N12 gives the neutral zirconium vacancy in Zr$_2$Sn [#140] (24-atom supercell) a mean density of states in a window of roughly ±0.4 eV centred on E$_F$ of 0.725 states/eV per atom.
HSE06 gives Cs4CdHgBr2 [Amm2] a mean density of states in a window of roughly ±0.4 eV centred on E$_F$ of 0.378 states/eV per atom and a ΔE$_{mix}$ vs. Cmcm Cs$_2$HgBr and Cmcm Cs$_2$CdBr of -1.483 meV atom⁻¹.
r2SCAN gives tungsten incorporated on the titanium sublattice in ScTi$_2$Al$_4$ [#139] (1 out of 8) a mean density of states in a window of roughly ±0.4 eV centred on E$_F$ of 0.722 states/eV per atom.
HSE06 gives Cr$_2$RhN [#187] a mean density of states in a window of roughly ±0.4 eV centred on E$_F$ of 0.593 states/eV per atom.
HISS gives a neutral oxygen interstitial defect in Pt$_5$Zn$_6$ [#71] (33-atom supercell) a mean density of states in a window of roughly ±0.4 eV centred on E$_F$ of 0.187 states/eV per atom.
r2SCAN predicts that a neutral copper interstitial defect in NbWSi$_3$C$_5$ [#156] (40-atom supercell) (remark: doubtful: the cells may differ in a second way, such as a distortion that only some of them made, so their differences needn't come from the stated change) has a mean density of states in a window of roughly ±0.4 eV centred on E$_F$ of 0.201 states/eV per atom.
r2SCAN predicts that copper incorporated on the cobalt sublattice in W$_2$RhCo [#139] (1 out of 8) has a mean density of states in a window of roughly ±0.4 eV centred on E$_F$ of 0.560 states/eV per atom.
HSE06 predicts that Sr3NiBi2O9 [P-3m1] has a mean density of states in a window of roughly ±0.4 eV centred on E$_F$ of 0.070 states/eV per atom.
HISS gives the neutral germanium vacancy in Sr$_2$SnGe$_2$ [#127] (30-atom supercell) a mean density of states in a window of roughly ±0.4 eV centred on E$_F$ of 0.339 states/eV per atom.
HISS predicts that FePdCu$_2$ [#119] (up-up-down spin configuration) has a mean density of states in a window of roughly ±0.4 eV centred on E$_F$ of 0.239 states/eV per atom, a spin polarisation near the Fermi level of -7.03 %, a maximum site-projected spin moment of 3.608 μB and an energy relative to the FM-initialized state of 98.92 meV per Fe atom.
HSE06 predicts that Zn$_4$Pd$_6$SnPb [#12] has a mean density of states in a window of roughly ±0.4 eV centred on E$_F$ of 0.302 states/eV per atom.
r2SCAN+D3(BJ) gives a neutral sulfur antisite on the selenium site (site 2 of 3) in Hf$_2$Ta$_2$S$_5$Se$_3$ [#156] (36-atom supercell) a mean density of states in a window of roughly ±0.4 eV centred on E$_F$ of 0.334 states/eV per atom.
r2SCAN gives Sc$_4$TiVNi$_6$ [#12] (at a pressure of 15 GPa) a mean density of states in a window of roughly ±0.4 eV centred on E$_F$ of 0.725 states/eV per atom.
MS-PBEl predicts that Mg$_3$Cu$_3$S$_4$Te$_2$ [#156] (at a pressure of 1 GPa) has a mean density of states in a window of roughly ±0.4 eV centred on E$_F$ of 0.576 states/eV per atom.
r2SCAN+rVV10 gives copper incorporated on the ruthenium sublattice in YRu$_2$Ga$_2$C [#123] (1 out of 8) a mean density of states in a window of roughly ±0.4 eV centred on E$_F$ of 0.430 states/eV per atom.
MVS predicts that a neutral C vacancy (next to 6 W) in Ta3W3C2N4 [P3m1] (48-atom cell) has a mean density of states in a window of roughly ±0.4 eV centred on E$_F$ of 0.168 states/eV per atom.
HSE06 predicts that silver incorporated on the rhodium sublattice (site 2 of 3) in W$_4$Rh$_5$Zn [#123] (with 20% silver) has a mean density of states in a window of roughly ±0.4 eV centred on E$_F$ of 0.431 states/eV per atom.
PBEsol gives InAs (indium arsenide) [#194] a mean density of states in a window of roughly ±0.4 eV centred on E$_F$ of 0.428 states/eV per atom and a highest Γ-point phonon frequency of the simulation cell of 170.3 1/cm.
HSE06 gives BaSr$_3$La$_2$O$_6$ [#5] a mean density of states in a window of roughly ±0.4 eV centred on E$_F$ of 0.224 states/eV per atom.
HSEsol predicts that HfZr3Pd6Ag2 [I4mm] has a mean density of states in a window of roughly ±0.4 eV centred on E$_F$ of 0.312 states/eV per atom and a ΔE$_{mix}$ vs. P4mm Hf$_2$Pd$_3$Ag and P4mm Zr$_2$Pd$_3$Ag of -0.817 meV atom⁻¹.
MS-PBEl gives B$_7$N$_5$P$_2$ [#160] a mean density of states in a window of roughly ±0.4 eV centred on E$_F$ of 0.051 states/eV per atom.
LDA predicts that a neutral copper antisite on the yttrium site (12-fold site) in Y$_5$AgCu$_2$ [#140] (32-atom supercell) has a mean density of states in a window of roughly ±0.4 eV centred on E$_F$ of 1.202 states/eV per atom.
revTPSS predicts that InAl$_2$NAs$_2$ [#156] has a mean density of states in a window of roughly ±0.4 eV centred on E$_F$ of 0.133 states/eV per atom.
When MgV2O4 (I41/amd) is measured, the ordered moment is 0.7 μB (for V, neutron diffraction). HSE03 predicts that MgV2O4 [I41/amd] has a mean density of states in a window of roughly ±0.4 eV centred on E$_F$ of 0.001 states/eV per atom and a maximum site-projected spin moment of 1.635 μB.
LDA predicts that Pd$_2$Si (palladium silicide) [#157] has a mean density of states in a window of roughly ±0.4 eV centred on E$_F$ of 0.229 states/eV per atom.
revTPSS predicts that LaYAgAl [#216] has a mean density of states in a window of roughly ±0.4 eV centred on E$_F$ of 0.914 states/eV per atom.
optB86b-vdW+U gives Sr$_3$LaFe$_4$C$_4$ [#107] (lattice fixed to that of Ca$_3$LaFe$_4$C$_4$) a mean density of states in a window of roughly ±0.4 eV centred on E$_F$ of 0.835 states/eV per atom.
As measured, CrPt3 (Pm-3m) has an ordered moment of 2.22 μB (for Cr, 300 K, ordered alloy). MVS predicts that CrPt$_3$ [#139] (magnetic moments reversed on every other (100) plane) has a mean density of states in a window of roughly ±0.4 eV centred on E$_F$ of 0.941 states/eV per atom and a maximum site-projected spin moment of 3.334 μB.
HSE06 predicts that the neutral vanadium vacancy (site 1 of 5) in V$_{12}$CuGe$_3$ [#47] (32-atom supercell) has a mean density of states in a window of roughly ±0.4 eV centred on E$_F$ of 0.718 states/eV per atom.
r2SCAN+SOC gives a neutral scandium antisite on the molybdenum site in ScMoB$_2$ [#38] (28-atom supercell) a mean density of states in a window of roughly ±0.4 eV centred on E$_F$ of 0.373 states/eV per atom.
PBEsol predicts that zinc incorporated on the indium sublattice in Ti$_6$MnIn$_2$ [#189] (1 out of 6) has a mean density of states in a window of roughly ±0.4 eV centred on E$_F$ of 1.181 states/eV per atom.
r2SCAN+rVV10 predicts that Zr$_3$TiZn$_2$N$_2$ [#6] has a mean density of states in a window of roughly ±0.4 eV centred on E$_F$ of 0.427 states/eV per atom and a ΔE$_{mix}$ vs. R-3m Ti$_2$ZnN and R-3m Zr$_2$ZnN of 10.96 meV atom⁻¹.